- Cr1 In1 Te3 (#11): r2SCAN+rVV10 net magnetic moment μ 0.00 μB per atom
- Cu1 Ga2 Pd4 Sc1 (#123): r²SCAN unscreened plasma frequency 5.32 eV, square root of the mean-square Fermi velocity 5.85 ×10⁵ m/s, ρ0λ product 10.7 ×10⁻¹⁶ Ω m², smallest intraband plasma frequency 4.20 eV, maximum plasma energy ħω_p 5.80 eV, figure of merit ρλ along the optimal transport axis 9.11 ×10⁻¹⁶ Ω m²
- fluorite-type platinum dialuminide: r²SCAN formation energy per atom -0.97 eV/atom; vs experimental value: formation enthalpy -252 kJ/mol (quoted from the de Boer and Pretorius compilations)
- F6 Fe1 Mg1 Na1 (#150): r2SCAN+U density-of-states mass of conduction electrons 28 mₑ, effective density of states at the conduction band edge at room temperature 3.7e+21 per cm³, energy offset of the next same-spin conduction band 0.00 eV, spin splitting between the conduction band edges 3.26 eV, effective mass of holes 33 mₑ, valence-band density-of-states effective mass 18 mₑ
- Ca1 La2 P1, (112̄0)-oriented slab, ca. 8 Å thick, in the ordered crystal's own setting, outermost Ca sites occupied by Sr: PBEsol ⟨dNN⟩ 3.060 Å, distance between the outermost atomic planes 6.093 Å, shortest interatomic distance between a substituted site and the remainder of the film 3.947 Å
- Ga₂₃Ge₂₈Se₄₉ glass: r2SCAN with HSE06's shift (remark: a learned potential made the glass; this method failed a lab check: Tauc gap, between like materials) calculated Tauc bandgap Eg 0.892 eV
- Ba1 Co1 Nb2 O8 (#2), at a temperature of 300 K: r2SCAN+U median phonon mean free path for heat conduction 5.1 nm, median group velocity of heat-carrying phonons 2.2 km/s, median relaxation time τ of the heat carriers 2.7 ps
- Mg3 Se5 Te1 Zn3 (#156): r²SCAN mean atomic volume 25.4 Å3/atom
- Ag2HgSI2 (Cmc21): r2SCAN+rVV10 ratio of bulk modulus to shear modulus 5.41, longitudinal acoustic velocity 2.43 km/s, vt 0.93 km/s, Debye velocity 1.06 km/s, characteristic Debye temperature Θ 101 K, minimal lattice thermal conductivity (k_min) 0.24 W/(m·K)
- Ce4 O8 S2 U1 (#166): HSE06 calculated Eg (one spin channel) 2.50 eV
- Ir3 Ni1 Sc2 (#166): r²SCAN Sc 3d projected DOS at the Fermi level (states/eV per Sc atom) 0.53, Ni 3d projected DOS at the Fermi level (states/eV per Ni atom) 0.81, Ir 5d projected DOS at the Fermi level (states/eV per Ir atom) 0.65
- delta-zinc dichloride: r2SCAN+rVV10 and r2SCAN Fröhlich α (electrons) 2.18, polaron binding energy for electrons 60 meV, conduction-band polaron mass 0.66 mₑ, dimensionless Fröhlich hole–phonon coupling constant 4.61, hole polaron binding energy 132 meV, average LO phonon energy 27 meV
- Cu3 Sr3 Zn8 (#71): r²SCAN optical reflectivity R at 450 nm 56 %, optical reflectivity R at 550 nm 64 %, optical reflectivity R at 633 nm 65 %, optical reflectivity R at 650 nm 65 %
- C3 Ca3 Se1 (#156): r²SCAN average volume of calcium atoms by Bader partitioning 14.7 Å3, average volume of carbon atoms by Bader partitioning 20.0 Å3, average volume of selenium atoms by Bader partitioning 41.0 Å3
- Ga5 La2 Zn3 (#115): r²SCAN EFG tensor eigenvalue Vzz for La 4.69 ×10²¹ V/m², (Vxx − Vyy)/Vzz at the La site 0.61, La quadrupolar coupling constant CQ (absolute value) 23.4 MHz, highest pure quadrupole resonance frequency of lanthanum 4.81 MHz
- full-Heusler Co₂TiGa: r2SCAN + SOC cobalt orbital moment m_orb for S ∥ c 0.036 μ_B, m_orb(Co) for M ∥ a 0.038 μ_B
- In1 Pd2 Sc4 Zn1 (#166): r²SCAN unscreened free-electron (Drude) plasma energy 4.78 eV, lowest volume plasmon energy Ep 12.82 eV, solar energy absorption of an opaque layer 46 %, light transmittance τv of a 10 nm layer 46 %, width of the photon-energy range with hyperbolic dispersion 0.00 eV, mean imaginary dielectric constant ε₂ due to interband transitions at wavelengths of 800 to 2500 nm 11
- Cu6 Ni1 (#148): WC formation energy per atom 0.00 eV/atom
- C13H19NO6 (P21): r2SCAN+rVV10 mean atomic volume 8.8 Å3/atom
- ordered Zr₀.₅Ti₀.₅O₂ (#13): r²SCAN mean atomic volume 12.9 Å3/atom
- LaZnGa2Al4 (P4/mmm): PBEsol intrinsic resistivity at 300 K 18.4 μΩ cm
- Ga2 Sc2 Te1 (#166): r²SCAN average volume of scandium atoms by Bader partitioning 12.3 Å3, average volume of gallium atoms by Bader partitioning 22.4 Å3, average volume of tellurium atoms by Bader partitioning 37.4 Å3
- (SiO₂)₀.₇₅(P₂O₅)₀.₁₈₈(Al₂O₃)₀.₀₆₃ glass: r2SCAN+rVV10 (remark: a learned potential made the glass) average Born effective charge of Al 2.77 e, average Born effective charge of O -1.56 e, average Born effective charge of P 3.44 e, average Born effective charge of Si 3.31 e
- Cs1 Rb1 Se1 (#216): SevenNet-0 (machine-learned potential) modulus of rigidity (Hill average) 4.89 GPa, E_VRH 13.04 GPa, elastic stiffness coefficient c11 21.87 GPa, elastic stiffness coefficient c12 8.57 GPa, elastic stiffness coefficient c44 3.97 GPa, ν_VRH 0.333